First-principles data

We ran optB88-vdW on FeGe2 (I4/mcm) and found that its Fe spin magnetic moment m<sub>s</sub> is 1.41 Bohr magnetons. Experiment gives it an ordered moment of 1.2 μB (for Fe).